DFT results

Na$_{11}$La$_3$H$_8$O$_6$ (space group Cmmm), site: La1
functional: an estimate of Ce³⁺'s light (r²SCAN+U ΔSCF and a learned potential's force constants)
estimated Stokes shift of the Ce³⁺ emission: 0.27 eV
estimated PL linewidth of each Ce(III) doublet component at room temperature: 253 meV

BaPt$_4$B$_4$ (space group I4/m)
functional: rev-vdW-DF2
density of states N(E) averaged over approximately E$_F$ ± 0.2 eV: 0.207 states/eV per atom

BaZnCr$_2$O$_8$ (space group R-3), electron carriers
functional: HSE06+SOC
remark: The electrons are so heavy that they may hop rather than move in bands, which the calculation assumes
thermopower at room temperature for a doping level of 1e+18 cm⁻³: -751 μV K⁻¹
thermopower at room temperature for a doping level of 1e+19 cm⁻³: -552 μV K⁻¹
thermopower at room temperature for a doping level of 1e+20 cm⁻³: -354 μV K⁻¹
thermopower at room temperature for a doping level of 1e+21 cm⁻³: -157 μV K⁻¹

BaAgIn$_3$ (space group I4mm)
functional: r²SCAN
stiffness matrix element C$_{11}$: 77.6 GPa
stiffness matrix element C$_{12}$: 16.5 GPa
stiffness matrix element C$_{13}$: 38.5 GPa
stiffness matrix element C$_{33}$: 72.1 GPa
stiffness matrix element C$_{44}$: 27.0 GPa
stiffness matrix element C$_{66}$: 21.1 GPa

Ni$_3$Al$_2$AgCu$_9$ (space group Cm)
functional: HISS
theoretical energy band gap: 0.00 eV

LaMgCu5 (space group Pnma)
functional: r²SCAN
average QTAIM atomic volume of La: 21.4 Å3
average QTAIM atomic volume of Mg: 6.7 Å3
average QTAIM atomic volume of Cu: 16.8 Å3

SrMgP3O2N5 (space group P21/c)
functional: r²SCAN
incompressibility: 111 GPa

TiMo$_3$S$_7$Se (space group Pm), neutral Mo vacancy defect (Vac$_{\mathrm{Mo}}$) (next to 4 S and 2 Se), 24-atom cell, chemical potentials of the pure elements
functional: rVV10
remark: doubtful: the cell, or its vacuum, may be too small for this result
formation energy: 5.07 eV